First-principles data

Calculations on RbYBeF₆ (space group No. 11) (temperature: 300) with Boltzmann equation in PET-MAD, on a structure that the potential relaxed and DFT didn't yield a ratio of coherences' conductivity κ_C to total lattice thermal conductivity at 300 K (Boltzmann equation, machine-learned force field) of 18 %, a relative weight of the four-phonon channel in the scattering of phonons that carry heat, from MLIP-based Boltzmann transport at 300 K of 11 % and a phonon mean-free-path at a normalised accumulated thermal conductivity of 0.5 at 300 K (Peierls–Boltzmann equation, ML interatomic potential) of 14.8 nm. Calculations on ZrRu₃B₂ (space group No. 191) with DFT-r2SCAN yield a crystal density of 9.16 g cm⁻³, a cohesive energy of the solid of 6.66 eV/atom and an electronic DOS g(E_F) of 0.795 per eV per atom. Calculations on gamma-LiFeO₂ with r2SCAN+U yield a crystal density of 4.40 g cm⁻³ and an energy relative to the most stable decomposition products of -66 meV/atom. In experiments on LiFeO2 (cubic, Fm-3m), the density is 4.368 g/cm³ (single crystal). With revPBE, we obtain for γ-VH₂ (space group No. 225) a DOS within ~0.2 eV of E_F of 0.466 states/eV per atom and an average electron speed at the Fermi level of 3.424 10⁵ m/s. With TASK, we obtain for LiZnAuBr₄ (space group No. 7) a calculated energy difference ΔE_g between the smallest direct and fundamental band gaps in TASK of 0.47 eV. Calculations on Sr₃P₂S₈ (space group No. 166) with r2SCAN+rVV10 yield a magnetization M of 0.0 Bohr magnetons per atom. Calculations on double perovskite Sr₂TbRuO₆ with DFT-r2SCAN (remark: 4f moments left out) yield a magnetization M of 0.0 Bohr magnetons per atom. Calculations on ordered Rb₀.₅K₀.₅O (space group No. 189) with DFT-r2SCAN (remark: the crystal is unstable) yield a decomposition energy per O₂ released of 2.14 eV per molecule. Calculations on Ba₂TiPoO₆ (space group No. 148) with DFT-HSE06 yield a calculated band gap of 3.4 eV. With DFT-PBE, we obtain for BaNb₇O₉ (space group No. 123) a magnetization M of 0.0 Bohr magnetons per atom. Calculations on Mg2NbN3 (space group P-1) with DFT-HSE06 yield a calculated band gap of 2.0 eV. Calculations on ZnMn₂O₄ (space group No. 88) with r2SCAN+U yield a maximum local magnetic moment of 3.33 Bohr magnetons, a μ_0M_s of 0.00 T and an energy change from FM to the most stable non-FM ordering of -16 meV per magnetic atom. With DFT-r2SCAN, we obtain for MoFeAl4 (space group F222) an energy of antiparallel relative to parallel spins with identical cell and atomic positions of 124.6 meV per magnetic atom, a change in ferromagnetic stabilization energy per 1% increase in volume of -2.83 meV per magnetic atom, a volume change on going from antiparallel to parallel spin order of -0.39 % and a local moment size ratio m_FM/m_AFM of 1.06. With a hybrid's calculation of manganese's light (HSE06 ΔSCF on r2SCAN+U's structure, scaled to measurement), we obtain for Ca₃(CN₂)S₂ (space group No. 164) a luminescence energy of divalent manganese of 2.11 eV. Calculations on ordered Na₀.₂₅Li₀.₇₅I (space group No. 31) with r2SCAN+rVV10 (remark: without LO-TO splitting) yield a maximum zone-center phonon frequency (no LO-TO splitting) of 317 cm^-1. Calculations on ZrTa₂C₃ (space group No. 139) with DFT-PBEsol yield a DOS within ~0.2 eV of E_F of 0.298 states/eV per atom, a directionally averaged bare plasma frequency of 6.682 eV, an ω_p (basal plane) of 6.595 eV, a c-axis unscreened plasma energy of 6.851 eV, an orientation-averaged ρλ product of 9.158 10⁻¹⁶ Ω m² and a resistivity–mean free path product in the basal plane of 9.350 10⁻¹⁶ Ω m². Calculations on RbGaCr₂O₈ (space group No. 12) with DFT-HSE06 yield a calculated band gap of 3.8 eV. With r2SCAN+rVV10, we obtain for Ba₃I₅Cl (space group No. 38) an atomic volume of 40 A^3/atom. Calculations on MgB4 (space group Pnma) with DFT-r2SCAN yield a crystal density of 2.52 g cm⁻³ and a cohesive energy of the solid of 5.47 eV/atom. Experiment gives it a density of 2.495 g/cm³ (pycnometry). Calculations on NaAgTe (space group Pnma) with DD-RSH-CAM with spin-orbit coupling yield a calculated band gap of 1.4 eV. With DFT-HSE06, we obtain for Ba₂LuWO₆ (space group No. 225) a calculated band gap of 0.5 eV. Calculations on a sheet of WSSe (bilayer, one layer rotated by 180°, Se directly above W) with PBE+D3(BJ) yield a bilayer binding energy of 0.552 J m⁻². Calculations on PbGe₃Se₄ (space group No. 187) with vdW-DF3-opt2 yield a magnetization M of 0.0 Bohr magnetons per atom. With DFT-r2SCAN, we obtain for Be(BF₄)₂ (space group No. 122) a calculated minimum direct band gap of 9.47 eV. Calculations on AlBP2 (space group P3m1) (-0.5% biaxial strain in the (11-20) plane) with DFT-PBEsol (remark: doubtful: the gap is so narrow that the bands may be inverted) yield a m_h* (harmonic average over directions) of 0.410 m_0. Calculations on Ag₂InRhF₈ (space group No. 2) with r2SCAN+rVV10 yield an energy relative to the most stable decomposition products of 26 meV/atom. With r2SCAN+U, we obtain for LiNi₂MnO₆ (space group No. 5) a maximum local magnetic moment of 2.59 Bohr magnetons, a μ_0M_s of 0.00 T and an energy change from FM to the most stable non-FM ordering of -12 meV per magnetic atom. With r2SCAN+rVV10, we obtain for Cs2K2AuSb (space group P-6m2) a magnetization M of 0.0 Bohr magnetons per atom. Calculations on LaCuCdP₂ (space group No. 156) (gap: HSE06, wavelength: 589, thickness: 500) with DFT-r2SCAN yield a calculated Kane energy at the minimum direct band gap of 0.02 eV. Calculations on K3Ta3O6(BO3)2 (space group P-62m) with DFT-HSE06 yield a magnetization M of 0.0 Bohr magnetons per atom. Calculations on SrOsO₃ (space group No. 221) with DFT-r2SCAN yield an atomic volume of 12 A^3/atom. Calculations on the (10-10) surface of LiPd (space group P-6m2) with DFT-PBE yield a surface energy γ of 1.1 J m⁻².